Simulation summary

* Li2O (space group Fm-3m), at 9 GPa: DFT (PBEsol) lattice constant a 4.451 Å, density 2.251 g/cm³, mean distance to the nearest neighbour 1.927 Å, shortest distance from Li to its first shell of neighbours 1.927 Å, longest distance from Li to its first shell of neighbours 1.927 Å, change in volume -8.573 % [observed: Li2O (CaF2 type, Fm-3m) at ambient pressure: density 2.013 g/cm³; Li2O (fluorite, Fm-3m) at ambient pressure: a = 4.61 Å]
* β-silicon nitride, neutral H_{i} defect, N-rich case, periodic cell with 28 atoms: DFT (PBE) formation energy 3.63 eV
* Cu1 Nb1 O3 (space group No. 12): r²SCANh net magnetic moment 0.00 μB per atom
* 3R-tungsten disulphide, sheet, 2 monolayers: DFT-LDA cleavage energy 0.29 J/m²
* Ba1 Mg4 Pb1 Sb2 (space group No. 123): HSEsol volume 28.7 Å³ per atom
* H6 Ru1 Sr1 Zn1 (space group No. 216): r2SCAN meta-GGA net magnetic moment 0.00 μB per atom
* Al2CF2 (space group I-4m2): r²SCAN+D4 net magnetic moment 0.00 μB per atom
* RbAgF3 (space group I4/mcm): PBEsol with the coupling to phonons Sommerfeld coefficient γ 3.86 mJ/(mol K²)
* Ba1 K2 O5 W1 (space group No. 85): DFT (PBE) density 5.05 g/cm³, energy above competing phases 49 meV/atom, cohesive energy 5.31 eV/atom
* hcp elemental silver, under 4.5 GPa pressure: SCC-DFTB (tight binding) (remark: without LO-TO splitting) highest zone-center phonon frequency 110 cm⁻¹
* Ba2ZnPN (space group C2/m), (001) surface: r²SCAN+rVV10 surface energy 0.63 J/m²
* F6 In1 Li1 Tl2 (space group No. 225): HSE06 hybrid DFT calculated least direct gap 5.28 eV, density 6.97 g/cm³, energy above competing phases 21 meV/atom
* Ge3 Li6 Ni1 Zn2 (space group No. 44): r2SCAN meta-GGA volume 13.4 Å³ per atom
* vanadium (space group No. 229): DFT (PBE) volume 13.5 Å³ per atom [observed: volume 13.88 Å³/atom (diffraction)]
* As1 Au1 Rb2 (space group No. 63): r2SCAN meta-GGA electronic permittivity 6.15
* BiMnO3 (space group R3c): r2SCAN meta-GGA largest atomic moment 3.42 μB, magnetisation 0.76 T, size of the spin polarisation at Fermi level 100 %, lead of parallel spins over the best other order 58 meV per magnetic atom [observed: BiMnO3 (monoclinic distorted perovskite, C2/c): saturation moment per atom 0.72 μB (ceramic, 5 K, magnetometry); BiMnO3 (monoclinic perovskite, C2): ordered moment 3.2 μB (for Mn, 20 K, neutron powder diffraction)]
* ScRuSi (space group P-62m): r2SCAN meta-GGA formation energy -0.97 eV per atom
* Ba2 Bi1 Lu1 O6 (space group No. 225): DD-r²SCANH with spin-orbit coupling calculated band gap 4.45 eV
* iron mononitride (space group No. 216), double counting: following, kelvin: 600: PBEsol+DMFT at 600 K, paramagnetic paramagnet's gap by DMFT 0.8 eV, paramagnet's largest lasting local moment along one axis by DMFT 4.2 μB, largest instantaneous local moment along one axis by DMFT 4.23 μB
* Ba1 Cr1 S4 Si1 (space group No. 82): r²SCAN+rVV10 volume 24.5 Å³ per atom
* Cr1 O6 Ru1 Sr2 (space group No. 148), double counting: following, kelvin: 600: PBEsol+DMFT at 600 K, paramagnetic paramagnet's gap by DMFT 1.3 eV, paramagnet's largest lasting local moment along one axis by DMFT 2.8 μB, largest instantaneous local moment along one axis by DMFT 3.00 μB
* Al1 N1 Ti1 (space group No. 119): PET-OMAD-S (machine-learned potential) bulk modulus 170 GPa
* Al4 Ga1 N6 Y1 (space group No. 8): PBE0@PBE calculated band gap 4.65 eV
* As1 O4 Sb1 (space group No. 11): r2SCAN meta-GGA electron mass in the lightest direction 0.52 mₑ, electron mass in the heaviest direction 2.63 mₑ, density-of-states mass of the electrons 2.98 mₑ, electrons' distance to the next band at their edge 0.03 eV, electrons' least distance to the next band, among the states near their edge 0.00 eV, distance from the electrons' edge to the other spin's 0.00 eV
* NdMnIr3B (space group P6/mmm): r2SCAN meta-GGA density 13.94 g/cm³, energy above competing phases 22 meV/atom, states at Fermi level 0.40 per eV per atom
* Au2 O12 S3 (space group No. 88): r²SCAN+rVV10 volume 21.0 Å³ per atom
* Al1 F6 Lu1 (space group No. 86): r2SCAN meta-GGA electronic permittivity 1.96, lowest optical vibration at Γ 53 cm⁻¹, highest vibration at Γ, with the longitudinal shift 713 cm⁻¹
* rhombohedral ZIS: r²SCAN+rVV10 shear modulus 21 GPa, Young's modulus 55 GPa
* cesium antimony chloride (space group No. 160): r²SCAN+rVV10 calculated gap's slope with the logarithm of the volume 2.37 eV, gap's slope with pressure -141.5 meV per GPa, calculated least direct gap's slope with the logarithm of the volume 1.38 eV
* ordered Sc0.5Al0.5N (space group No. 166): TASK calculated excess of the least direct gap over the band gap in TASK 1.90 eV
* CaO2 (space group C2/c): r2SCAN meta-GGA density 3.15 g/cm³, energy above competing phases -2 meV/atom, cohesive energy 4.75 eV/atom [observed: CaO2 (I4/mmm): density 3.23 g/cm³]
* F7 Ir1 Rb1 (space group No. 149): r2SCAN meta-GGA density 4.60 g/cm³, energy above competing phases 10 meV/atom, cohesive energy 3.46 eV/atom, states at Fermi level 0.25 per eV per atom